DFT results

With r2SCAN meta-GGA, we obtain for Sc2Pd3Sn (P-3m1) a mean atomic volume of 18 Å³ per atom.
Calculations on cubic GaCuPdTi (F-43m, No. 216) with r2SCAN meta-GGA yield a mean atomic volume of 14 Å³ per atom.
With r2SCAN meta-GGA, we obtain for hexagonal CuPdLa (P-6m2, No. 187) a mean atomic volume of 22 Å³ per atom.
With EAM (force field), we obtain for Ti3W4 (R-3m) a mean atomic volume of 17 Å³ per atom.
Calculations on monoclinic W2SnO8 (P2/c, No. 13) with r2SCAN meta-GGA yield a mean atomic volume of 12 Å³ per atom.
Calculations on cubic Pb4K3Cl12 (Im-3, No. 204) with r2SCAN+rVV10 yield a mean atomic volume of 34 Å³ per atom.
Calculations on rhombohedral Ir2RhHf4 (R-3m, No. 166) with r2SCAN meta-GGA yield a mean atomic volume of 19 Å³ per atom.
With HSE06 hybrid DFT, we obtain for Ca6Pd5RhF24 (Fmmm) a mean atomic volume of 14 Å³ per atom.
Calculations on tetragonal Ga2Co2Sc (I4/mmm, No. 139) with PET-OMat-S (machine-learned potential) yield a mean atomic volume of 15 Å³ per atom.
With DFT (PBEsol), we obtain for orthorhombic TaSr2NO3 (Immm, No. 71) a mean atomic volume of 14 Å³ per atom.
Calculations on trigonal Al2NP (P3m1, No. 156) (+1.6% biaxial strain in the (11-20) plane) with HSEsol yield a mean atomic volume of 15 Å³ per atom.
With r2SCAN meta-GGA, we obtain for rhombohedral ScNaS2 (R-3m, No. 166) a mean atomic volume of 20 Å³ per atom.
With r2SCAN meta-GGA, we obtain for hexagonal Mo13ScP9 (P-6m2, No. 187) a mean atomic volume of 14 Å³ per atom.
With DFT (PBEsol), we obtain for monoclinic ordered Mg0.5Cd0.5S0.5Se0.5 (Cm, No. 8) a mean atomic volume of 25 Å³ per atom.
Measurements on unstrained GaS (P63/mmc) find a volume of 21.57 Å³/atom (diffraction). With r2SCAN+D3(BJ), we obtain for β-GaS (P63/mmc, No. 194) (+0.75% uniaxial strain along [11-20]) a mean atomic volume of 22 Å³ per atom.
With r2SCAN meta-GGA, we obtain for orthorhombic Rh2CaSr2 (Immm, No. 71) a mean atomic volume of 27 Å³ per atom.
In experiments on C6H8N10 (P21/c), the volume is 9.92 Å³/atom (100 K, diffraction). With r2SCAN+D4, we obtain for monoclinic C6H8N10 (P21/c, No. 14) a mean atomic volume of 10 Å³ per atom.
With r2SCAN meta-GGA, we obtain for triclinic Au2AgPd4 (P1, No. 1) a mean atomic volume of 16 Å³ per atom.
Calculations on Ag2HgGeSeS3 (Cm) with r2SCAN meta-GGA yield a mean atomic volume of 24 Å³ per atom.
Calculations on hexagonal Co2Cu3Mo (P-6m2, No. 187) with r2SCAN meta-GGA yield a mean atomic volume of 12 Å³ per atom.
As measured, C (P63/mmc) has a volume of 8.82 Å³/atom (diffraction). Calculations on graphite (C) (P63/mmc, No. 194) with r2SCAN+rVV10 yield a mean atomic volume of 9 Å³ per atom.
With PET-MAD-S 1.6+D3(BJ) (machine-learned potential), we obtain for triclinic Al3ZnAsSe4 (P1, No. 1) a mean atomic volume of 24 Å³ per atom.
With r2SCAN meta-GGA, we obtain for tetragonal ZnTi4Zr (P4/mmm, No. 123) a mean atomic volume of 18 Å³ per atom.
With r2SCAN+rVV10, we obtain for orthorhombic K2TeCl5 (Cmcm, No. 63) a mean atomic volume of 36 Å³ per atom.
Calculations on tetragonal Sr2Mn2CmO7 (I4/mmm, No. 139) with r2SCAN+U yield a mean atomic volume of 12 Å³ per atom.
With r2SCAN meta-GGA, we obtain for Cu2Ga2O5 (Pna21) a mean atomic volume of 10 Å³ per atom.
Experimentally, In2CaS4 (Fd-3m) has a volume of 22.33 Å³/atom (diffraction). Calculations on orthorhombic In2CaS4 (Cccm, No. 66) with r2SCAN meta-GGA yield a mean atomic volume of 24 Å³ per atom.
With r2SCAN+rVV10, we obtain for monoclinic DySmTl2S4 (P2/m, No. 10) a mean atomic volume of 26 Å³ per atom.
Calculations on monoclinic TiHf2Se4 (C2/m, No. 12) with r2SCAN meta-GGA yield a mean atomic volume of 22 Å³ per atom.
When RhF3 (R-3c) is measured, the volume is 11.64 Å³/atom (diffraction). Calculations on monoclinic RhF3 (C2/c, No. 15) with r2SCAN meta-GGA yield a mean atomic volume of 13 Å³ per atom.
Calculations on ZrPt6Cu (P4/mmm) with PET-OMAD-S (machine-learned potential) yield a mean atomic volume of 15 Å³ per atom.
With r2SCAN meta-GGA, we obtain for tetragonal Al4Ga3Ba2Ge (P-4m2, No. 115) a mean atomic volume of 23 Å³ per atom.